Calculated properties

r²SCAN gives C on Al's site next to Mg on Al's site in α-Al2O3 (R-3c) (remark: C_Al–Mg_Al(-5) has rearranged away from the named sites; the host may rearrange around C_Al–Mg_Al(-5); some electrons of C_Al–Mg_Al(-5) may be the host's own; C_Al–Mg_Al(-5) may not be converged; C_Al–Mg_Al(-6) can rearrange into a lower defect; C_Al–Mg_Al(-6) has rearranged away from the named sites; the host may rearrange around C_Al–Mg_Al(-6); some electrons of C_Al–Mg_Al(-6) may be the host's own; C_Al–Mg_Al(-6) may not be converged) a (-6/-5) charge transition level above the VBM of 7.20 eV. r²SCAN predicts that Sr2TiIrO6 (C2/m) has an average vibrational frequency of the strontium atoms of 123 cm⁻¹, an average vibrational frequency of the titanium atoms of 284 cm⁻¹, an average vibrational frequency of the iridium atoms of 202 cm⁻¹ and an average vibrational frequency of the oxygen atoms of 400 cm⁻¹. r²SCAN predicts that Be₂BO₃Cl (No. 167) has a ⟨q_Bader⟩(Be) of 1.76 e, a ⟨q_Bader⟩(B) of 2.44 e, a ⟨q_Bader⟩(O) of -1.70 e and a ⟨q_Bader⟩(Cl) of -0.86 e. r²SCAN shifted to the HSE06 gap predicts that GdLa₃O₄Br₄ (No. 99) has a threshold energy for direct absorption of 1 per micrometer of 5.49 eV, a computed absorption onset energy minus bandgap of 0.13 eV, a threshold energy for direct absorption of 10 per micrometer of 6.51 eV, an absorption coefficient at 589 nm from direct transitions of 0.00 per μm and an ideal solar cell efficiency for a 0.5 μm thick absorber with direct absorption only of 0.0 %. r²SCAN gives Ti₁₃C₁₂Bi (No. 156) a crystallographic density Dx of 5.69 g/cm3, an energy relative to the most stable decomposition products of 36 meV/atom, a cohesive energy of the solid of 6.85 eV/atom and a total DOS at the Fermi energy of 0.15 per eV per atom. When BF2 (P21/c) at ambient pressure is measured, the volume is 14.07 Å³/atom (diffraction). PET-OMAD-S+D3(BJ) (machine-learned potential) gives BF₂ (No. 14) (pressure: 2 GPa) (remark: doubtful: it relaxed to a cell whose proportions differ from the given one's by over 8%) a volume per atom of 12 Å³ per atom. r²SCAN shifted to the HSE06 gap predicts that ScSrF₅ (No. 71) has a threshold energy for direct absorption of 1 per micrometer of 9.41 eV, a computed absorption onset energy minus bandgap of 0.40 eV, a threshold energy for direct absorption of 10 per micrometer of 9.46 eV, an absorption coefficient at 589 nm from direct transitions of 0.00 per μm and an ideal solar cell efficiency for a 0.5 μm thick absorber with direct absorption only of 0.0 %. HSE06 gives a (100) slab of CuAu-ordered GaInP₂ (No. 115) (top layer InP, then GaP, from the bulk band edges) a surface EA of 3.6 eV. r²SCAN predicts that Ni₂CoV (No. 123) has a spontaneous magnetization of 0.029 T and a spin polarization P at the Fermi energy of 92 %. r²SCAN + SOC predicts that SrSiF (No. 166) has a spin splitting ΔEVB of 0.00 meV, a spin-splitting parameter α of the valence band of 0.00 eV Å, a spin splitting ΔCB of 0.00 meV and a spin-splitting strength α in the conduction band of 0.00 eV Å. r²SCAN+rVV10 gives BiIn₂ (No. 71) a L* of 91, a colour parameter a* of 2, a b* (CIELAB color) of 2 and a CIELAB chroma C* of 3. r²SCAN predicts that tin tetraborate (No. 31) has a band-gap shift per unit pressure of 0.8 meV/GPa, a computed band gap volume deformation potential of -0.12 eV, a computed derivative of the smallest direct gap with respect to ln V of -1.32 eV and a bulk modulus of elasticity of 146 GPa.